{"formula": "Rb2MnF5", "sg": "P4/mmm", "experiment": "ordered moment = 3.3 μB (for Mn, give or take 0.1, by neutron diffraction, on a powder)", "xc": "r2SCAN+U+rVV10", "maximum local magnetic moment [Bohr magnetons]": 3.28, "magnetisation μ_0M [T]": 0.00, "magnetic energy difference ΔE = E_other − E_FM (lowest-energy other order) [meV per magnetic atom]": -45}
{"formula": "rhombohedral dichromium trisulfide", "experiment": "ordered moment = 1.82 μB (β, for Cr, 4.2 K, Cr III site)", "xc": "r2SCAN+rVV10", "remark": "the magnetic order is undecided", "maximum local magnetic moment [Bohr magnetons]": 2.63, "magnetisation μ_0M [T]": 0.00, "magnetic energy difference ΔE = E_other − E_FM (lowest-energy other order) [meV per magnetic atom]": -29}
{"formula": "ordered Zr0.25Ti0.75H", "sg": "Cmmm", "xc": "r²SCAN", "remark": "the magnetic order is undecided", "maximum local magnetic moment [Bohr magnetons]": 0.20, "magnetisation μ_0M [T]": 0.01, "abs((N_↑ − N_↓)/(N_↑ + N_↓)) at E_F [%]": 5, "magnetic energy difference ΔE = E_other − E_FM (lowest-energy other order) [meV per magnetic atom]": 1}
{"formula": "Cu2CoGeS4", "sg": "I-42m", "xc": "PBE", "maximum local magnetic moment [Bohr magnetons]": 1.94, "magnetisation μ_0M [T]": 0.00, "magnetic energy difference ΔE = E_other − E_FM (lowest-energy other order) [meV per magnetic atom]": -62}
{"formula": "Gd2B4C", "sg": "Immm", "xc": "r²SCAN", "maximum local magnetic moment [Bohr magnetons]": 6.93, "magnetisation μ_0M [T]": 0.00, "abs((N_↑ − N_↓)/(N_↑ + N_↓)) at E_F [%]": 0.0, "magnetic energy difference ΔE = E_other − E_FM (lowest-energy other order) [meV per magnetic atom]": 0.0}
{"formula": "MnTa2O6 (manganese tantalate)", "sg": "P-31m", "xc": "PBE", "maximum local magnetic moment [Bohr magnetons]": 4.21, "magnetisation μ_0M [T]": 0.00, "magnetic energy difference ΔE = E_other − E_FM (lowest-energy other order) [meV per magnetic atom]": -13}
{"formula": "Rb2Nb3Sn5I", "sg": "P-6m2", "xc": "r²SCAN", "maximum local magnetic moment [Bohr magnetons]": 0.12, "magnetisation μ_0M [T]": 0.02, "abs((N_↑ − N_↓)/(N_↑ + N_↓)) at E_F [%]": 1, "magnetic energy difference ΔE = E_other − E_FM (lowest-energy other order) [meV per magnetic atom]": 4.2}
{"formula": "MnAuF6", "sg": "I4/mmm", "xc": "r²SCAN", "maximum local magnetic moment [Bohr magnetons]": 2.60, "magnetisation μ_0M [T]": 0.00, "magnetic energy difference ΔE = E_other − E_FM (lowest-energy other order) [meV per magnetic atom]": -4.3}
{"formula": "Eu2Hf2O5S2", "sg": "I4/mmm", "xc": "r²SCAN", "remark": "the magnetic order is undecided", "maximum local magnetic moment [Bohr magnetons]": 6.21, "magnetisation μ_0M [T]": 0.75, "abs((N_↑ − N_↓)/(N_↑ + N_↓)) at E_F [%]": 98, "magnetic energy difference ΔE = E_other − E_FM (lowest-energy other order) [meV per magnetic atom]": 0.0}
{"formula": "MnNi6CuH", "sg": "F-43m", "xc": "r²SCAN", "maximum local magnetic moment [Bohr magnetons]": 3.61, "magnetisation μ_0M [T]": 0.88, "abs((N_↑ − N_↓)/(N_↑ + N_↓)) at E_F [%]": 58, "magnetic energy difference ΔE = E_other − E_FM (lowest-energy other order) [meV per magnetic atom]": 38.4}
{"formula": "YVO3", "sg": "Pnma", "experiment": "ordered moment = 1.6 μB (distorted perovskite, below 71 K, for V, neutron scattering)", "xc": "r²SCAN", "maximum local magnetic moment [Bohr magnetons]": 1.44, "magnetisation μ_0M [T]": 0.00, "magnetic energy difference ΔE = E_other − E_FM (lowest-energy other order) [meV per magnetic atom]": -7}
{"formula": "Ag3NiCl8", "sg": "R-3", "xc": "r2SCAN+U", "maximum local magnetic moment [Bohr magnetons]": 1.69, "magnetisation μ_0M [T]": 0.00, "magnetic energy difference ΔE = E_other − E_FM (lowest-energy other order) [meV per magnetic atom]": -5}
{"formula": "Hf8Fe4B", "sg": "Fd-3m", "xc": "r²SCAN", "maximum local magnetic moment [Bohr magnetons]": 2.42, "magnetisation μ_0M [T]": 0.00, "abs((N_↑ − N_↓)/(N_↑ + N_↓)) at E_F [%]": 0.0, "magnetic energy difference ΔE = E_other − E_FM (lowest-energy other order) [meV per magnetic atom]": -25}
{"formula": "Rh2MnSb", "sg": "I4/mmm", "xc": "r²SCAN", "maximum local magnetic moment [Bohr magnetons]": 3.97, "magnetisation μ_0M [T]": 0.85, "abs((N_↑ − N_↓)/(N_↑ + N_↓)) at E_F [%]": 5}
{"formula": "CaRu2", "sg": "Fd-3m", "xc": "r²SCAN", "maximum local magnetic moment [Bohr magnetons]": 0.98, "magnetisation μ_0M [T]": 0.41, "abs((N_↑ − N_↓)/(N_↑ + N_↓)) at E_F [%]": 8, "magnetic energy difference ΔE = E_other − E_FM (lowest-energy other order) [meV per magnetic atom]": 50}
{"formula": "NiSe (nickel(II) selenide)", "sg": "R3m", "xc": "r²SCAN", "maximum local magnetic moment [Bohr magnetons]": 0.51, "magnetisation μ_0M [T]": 0.00, "abs((N_↑ − N_↓)/(N_↑ + N_↓)) at E_F [%]": 0.0, "magnetic energy difference ΔE = E_other − E_FM (lowest-energy other order) [meV per magnetic atom]": -6}